Computed values

rock-salt KH; GGA-PBEsol; largest normal-mode wavenumber at the simulation cell's Brillouin-zone center 659.2 cm-1; Voigt-Reuss-Hill Poisson ratio ν_VRH 0.202; polycrystalline longitudinal elastic wave velocity vl 4.459 km s⁻¹; aggregate shear-wave velocity VS 2.726 km s⁻¹; Debye temperature from elastic constants 321.5 K
CaTaN2 (space group R-3m, #166); GGA-PBEsol; bulk resistivity at room temperature 39.9 μΩ cm
MgPd3H (space group Pm-3m, #221); PET-OMAD, quasi-harmonic to first order, on a structure that the potential relaxed and DFT didn't; direction-averaged linear CTE at room temperature (MLIP) 15.7 ×10⁻⁶ K⁻¹; MLIP-predicted mean CLTE, 300 K to 1000 K 18.0 ×10⁻⁶ K⁻¹; average Grüneisen parameter at room temperature from a machine-learning potential 2.27; (∂P/∂T)_V at room temperature from a machine-learned interatomic potential 6.50 MPa/K; αa(300 K) from a machine-learned interatomic potential 15.7 ×10⁻⁶ K⁻¹; coefficient of thermal expansion in the b direction at room temperature calculated with a machine learning interatomic potential 15.7 ×10⁻⁶ K⁻¹
CuAlCl4 (space group P-42c); r2SCAN, of the electrons alone, at long wavelengths; optical refractive index 1.708; birefringence Δn 0.039
KHf2O3F3 (space group P-6, #174); r²SCAN; magnetization M 0.00 Bohr magnetons per atom
Hf2AuCuSi4 (space group P-4m2, #115); PET-MAD-S 1.6 (machine-learned potential) (remark: without LO-TO splitting); ω_max(Γ) 338 cm-1
PbCu2O2 (space group C2/c); HSE06; calculated energy band gap 1.57 eV; vs experiment: band gap = 1.7 eV (powder, optical measurement)
Ta2Mo3 (space group R-3m); PBE+rVV10L; electronic DOS in a window of about ±0.2 eV centered on the Fermi energy 0.482 states/eV per atom
La3Rh4Ge16 (space group I4/mmm); r²SCAN; calculated energy band gap 0.00 eV
(SBrF2)(BF4) (space group Cm, #8); r2SCAN+D4; crystallographic density Dx 2.70 g/cc; ΔE vs. competing phases 30 meV atom⁻¹
BaAlGeH (space group P3m1, #156), at 8 GPa; PET-MAD-S 1.6 (machine-learned potential) (remark: without LO-TO splitting); ω_max(Γ) 1375 cm-1; vs experiment: BaAlGeH (P3m1) at ambient pressure: highest zone-centre phonon = 1250 cm⁻¹ (powder, infrared and inelastic neutron scattering)
MgAlHf2N4 (space group I-4m2, #119); PET-OMAD, quasi-harmonic to first order (on a structure that the potential relaxed and DFT didn't); direction-averaged linear CTE at room temperature (MLIP) 5.3 ×10⁻⁶ K⁻¹; MLIP-predicted mean CLTE, 300 K to 1000 K 6.4 ×10⁻⁶ K⁻¹; average Grüneisen parameter at room temperature from a machine-learning potential 1.29; αa(300 K) from a machine-learned interatomic potential 5.6 ×10⁻⁶ K⁻¹; coefficient of thermal expansion in the b direction at room temperature calculated with a machine learning interatomic potential 5.6 ×10⁻⁶ K⁻¹; thermal expansion coefficient along the c axis at room temperature from a machine-learned potential 4.6 ×10⁻⁶ K⁻¹
PtCu2 (space group Immm); r²SCAN; electronic DOS in a window of about ±0.2 eV centered on the Fermi energy 0.379 states/eV per atom; average Fermi velocity 6.952 10⁵ m/s
CuB3As2S2 (space group Pmn2_1, #31); r²SCAN; enthalpy of formation -0.03 eV/atom
LuInSn2 (space group P4/mmm, #123); r2SCAN+rVV10; enthalpy of formation -0.38 eV/atom
CsKCl2 (space group P4/mmm, #123); GGA-PBEsol; B0 16 GPa
HfSn2S6 (space group P-3m1, #164); r2SCAN+rVV10; atomic volume 22.8 Å³/atom
K2Mn5Cl12 (space group P2/m, #10); r2SCAN+U+rVV10; atomic volume 28.1 Å³/atom
CsTl2GaF6 (space group P21/c); HSE06; enthalpy of formation -2.45 eV/atom
Cs2CdO2 (space group Pbcn); r2SCAN+rVV10; B0 41 GPa
SmCuO3 (space group R-3c, #167); r²SCAN (remark: 4f levels left out); calculated Eg^dir 0.87 eV
Zr2Se3 (space group C2/m, #12); r²SCAN; magnetization M 0.00 Bohr magnetons per atom
rock-salt BaS (space group Fm-3m, #225); revPBE; average electron effective mass 0.46 m_e
chalcopyrite CuGaTe2; GGA-PBEsol; single-crystal elastic constant C44 35.31 GPa; largest normal-mode wavenumber at the simulation cell's Brillouin-zone center 205.4 cm-1; Voigt-Reuss-Hill Poisson ratio ν_VRH 0.296; polycrystalline longitudinal elastic wave velocity vl 3.905 km s⁻¹; aggregate shear-wave velocity VS 2.102 km s⁻¹; Debye temperature from elastic constants 233.4 K; vs experiment: longitudinal speed of sound = 3.98 km/s (roughly, by ultrasonic pulses), transverse speed of sound = 2.115 km/s (polycrystal, ultrasonic pulse-echo), Debye temperature = 183 K (chalcopyrite)